With r²SCAN, we obtain for cubic La₄Pd₁₂Pt (Im-3m, #229) a Fermi-level density of states g(EF) in the presence of SOC of 0.20 per eV per atom.
With r2SCAN+rVV10, we obtain for tetragonal KAu₁₁Ga₂₀ (P4/mmm, #123) a signed spin polarisation of the current (majority +, minority −) of 0.00 %, a square root of the Fermi-surface average of v_F² of 8.53 10⁵ m/s, a resistivity scaling figure of merit ρ0 × λ of 15.4 10⁻¹⁶ Ω m², a ρ0λ along the optimal transport axis of 11.6 10⁻¹⁶ Ω m² and a largest principal plasma frequency of 6.15 eV.
Calculations on N substituting for Se (NSe) in rhombohedral ordered ZnSe₀.₂₅S₀.₇₅ (R3m, #160) with r2SCAN with HSE06 band edges yield a (0/-) level relative to the valence band maximum of 0.13 eV and a (0/-) level's depth below the conduction band minimum of 2.59 eV.
Calculations on NaCl-type SrO with vdW-DF-cx yield a calculated E_gap of 3.29 eV. Experimentally, it has a band gap of 5.7 eV.
Calculations on monoclinic AgAu₈Zn₂ (C2/m, #12) with r²SCAN yield a second-order elastic constant C44 of 27.5 GPa, a second-order elastic constant C55 of 15.3 GPa, a second-order elastic constant C66 of 38.5 GPa, a second-order elastic constant C15 of -3.4 GPa, a second-order elastic constant C25 of 5.2 GPa and a second-order elastic constant C35 of 2.5 GPa.
Calculations on MgZn5S3Se3 (P3m1) with WC yield a heat of formation of -0.82 eV/atom.
Calculations on mobile holes (h⁺) in orthorhombic Ca₅As₄ (Cmce, #64) with HSE06 + SOC yield an absolute Seebeck coefficient S(T = 600 K) at doping level N = 1e+18 cm⁻³ of 534 μV/K, an absolute Seebeck coefficient S(T = 600 K) at doping level N = 1e+19 cm⁻³ of 346 μV/K, an absolute Seebeck coefficient S(T = 600 K) at doping level N = 1e+20 cm⁻³ of 163 μV/K and an absolute Seebeck coefficient S(T = 600 K) at doping level N = 1e+21 cm⁻³ of 56 μV/K.
With r2SCAN+rVV10, we obtain for Rb2AgBi (Cmcm) a calculated Eg^dir (with SOC) of 1.12 eV.
With r²SCAN, we obtain for tetragonal Pd₆AgZn (P4/mmm, #123) an incompressibility of 165 GPa.
With r²SCAN, we obtain for orthorhombic YMnGe₂ (Cmmm, #65) a first-neighbor distance r(Ge–Ge) of 2.45 Å, a shortest Mn–Ge bond length of 2.55 Å and a shortest Y–Ge bond length of 2.82 Å.
With BLYP, we obtain for tetragonal Co₂FeZn (P4/mmm, #123) a calculated E_gap of 0.00 eV.
With r2SCAN + SOC, we obtain for rhombohedral Zr₂Ru₃Sb₂ (R3m, #160) (remark: The undoped crystal's own electrons and holes change the coefficient by 10 μV/K or more up to 10¹⁸ per cm³ at 600 K and up to 10¹⁹ at 900 K, and the second set's often at heavier doping and lower temperature too. Those values hang on the gap, and on giving electrons and holes the same relaxation time. HSE06 gives these bands a gap of 1.15 eV) a σ/τ (undoped, 600 K) of 0.019 ×10¹⁸ per Ω m s and a σ/τ (undoped, 900 K) of 0.35 ×10¹⁸ per Ω m s.
With r²SCAN, we obtain for the (111) surface of A15 V3Si (Pm-3n) (ending in Si over 3 V and, on the other side, ending in 3 V over Si) an average surface energy of 2.71 J m-2 and a mean surface stress (fxx + fyy)/2 (tension positive) of 1.9 N/m.
Calculations on tetragonal BeHg₂Zn₂Se₅ (I-4m2, #119) with MACE-MPA-0 (machine-learned potential) yield an elastic tensor component C44 of 29.27 GPa, a Hill-averaged Poisson ratio of 0.325, a polycrystalline P-wave velocity of 3.680 km s⁻¹, a S-wave velocity of the polycrystalline material of 1.875 km s⁻¹ and a ΘD (elastic) of 214.3 K.
Calculations on tetragonal WRuIr₂ (I-4m2, #119) (at the lattice parameters of WRuNi₂) with HSE yield a lowest q = 0 optical phonon frequency ν_opt (minus sign if imaginary) of 178.1 cm^-1.
Calculations on monoclinic C₁₃H₁₃BrO₃ (Cc, #9) with r2SCAN+rVV10 yield a hole mass 9° off [10−1] of 16 mₑ, a hole mass 13° off [101] of 21 mₑ and a hole effective mass along [010] of 22 mₑ.
Calculations on monoclinic Ba₂CdTe₄ (Pc, #7) with r2SCAN+rVV10 yield a volume of 36.2 Å³/atom.
Calculations on tetragonal SrLa₂S₂F₄ (I4/mmm, #139) (300 K) with r²SCAN yield a frequency at 50% cumulative lattice thermal conductivity for 100 nm grains of 75 cm^-1 and a frequency at 90% cumulative lattice thermal conductivity for 100 nm grains of 178 cm^-1.
Calculations on rhombohedral InGa₆Sb₇ (R3m, #160) with HSE yield a calculated smallest direct gap of 0.436 eV.
Calculations on tetragonal Zr₂IrSi₂ (P4/mbm, #127) with r²SCAN yield a Vzz(Zr) of -4.26 ×10²¹ V/m², an asymmetry parameter of the electric field gradient at Zr of 0.62, a Zr quadrupolar coupling magnitude of 18.1 MHz, a highest nuclear quadrupole resonance frequency of zirconium of 5.11 MHz and an asymmetry parameter of the electric field gradient at Si of 0.05.
Calculations on rhombohedral Rb₃SbF₆ (R3, #146) (+1% biaxial strain parallel to (0001)) with HSE (remark: doubtful) yield a directionally averaged hole effective mass (harmonic mean) of 6.663 mₑ.
Calculations on BaTiO3 (Amm2) (+2.25% shear strain between [100] and [001]) with HSE06+BSE yield a binding energy of the first direct exciton of 0.526 eV, a first bright exciton energy EX of 3.836 eV and an index of refraction at 589 nm (excitons included) of 2.396. As measured, unstrained BaTiO3 (orthorhombic, Amm2) has a refractive index of 2.395 (at 589 nm, least principal value).
Calculations on tetragonal Sr₂Ca₂Bi₂Se (I4/mmm, #139) with HSE06 + SOC yield an intrinsic thermopower at 600 K with a scattering rate proportional to the density of states of -406 μV/K and an intrinsic thermopower at 900 K with a scattering rate proportional to the density of states of -273 μV/K.
With HSE06 + SOC, we obtain for trigonal AlSiP (P3m1, #156) a σ/τ (undoped, 900 K) of 0.00050 ×10¹⁸ per Ω m s.
With r2SCAN+rVV10, we obtain for tetragonal La₅ZnSe₄ (I4/m, #87) a worst-axis ρ0λ of 43.9 ×10⁻¹⁶ Ω m².
With r²SCAN, we obtain for orthorhombic ordered CdSe₀.₅S₀.₅ (Pna2₁, #33) a donor level depth EC − ED (hydrogenic model) of 21.1 meV, an effective donor Bohr radius aD of 36.2 Å and a total (electronic + ionic) dielectric constant ε0 for screening of a point charge of 9.4.
Calculations on orthorhombic CsMgScS₃ (Cmcm, #63) (temperature: 300) with Boltzmann equation in the hybrid HSE06 yield an orientationally averaged κph at room temperature from the BTE with HSE06 force constants of 2.05 W/(m·K), a lattice contribution to the thermal conductivity at room temperature, minimized over direction (Boltzmann equation, HSE06 hybrid functional) of 0.61 W/(m·K), a ratio of κL along the most conductive direction to that along the least conductive at room temperature (Boltzmann transport, HSE06) of 5.06, an average fractional linewidth Γ/ω at room temperature from the HSE06 phonon BTE of 2.84 % and a HSE06 BTE fraction of phonon thermal conductivity arising from intermode tunneling at room temperature of 7.84 %.
With r²SCAN, we obtain for Zr4Rh3Pt (Pm) an absorption cross section per unit volume of a small sphere in water from 400 to 700 nm of 12 μm²/μm³ and an absorption cross section per unit volume of a small sphere in water from 700 to 1350 nm of 5.1 μm²/μm³.
With r2SCAN+rVV10, we obtain for rhombohedral CsBe₂SbCl₈ (R-3, #148) a mn* parallel to the (001) plane of 3.9 mₑ and an electron effective mass along the c axis of 7.4 mₑ.
Calculations on tetragonal La₂CuGaAl₆ (P4mm, #99) with r²SCAN yield an unscreened free-carrier plasma energy ħω_p of 2.91 eV, a lowest unscreened intraband plasma energy over electric-field directions of 2.53 eV, a lowest plasmon energy of 13.68 eV, a −Re(ε)/Im(ε) at a wavelength of 633 nm of 0.12, a solar energy absorption of an opaque layer of 37 % and a visible light transmittance of a 10 nm film of 18 %.
Calculations on P6₃/mmc Ti₂GaN(0001)/Pnma Cr₃C(010) with r2SCAN+rVV10 yield a work per unit area to separate the interface into two free surfaces of 5.93 J m-2, a minimum atom–atom distance between film and substrate of 2.49 Å and a CPD of 0.15 eV.
Calculations on mobile holes (h⁺) in monoclinic NaZn(CO₃)(OH) (Pc, #7) with HSE06 + SOC yield a maximum power factor divided by relaxation time at room temperature of 18 ×10¹⁰ W/(m K² s) and a maximum power factor divided by relaxation time at 900 K of 35 ×10¹⁰ W/(m K² s).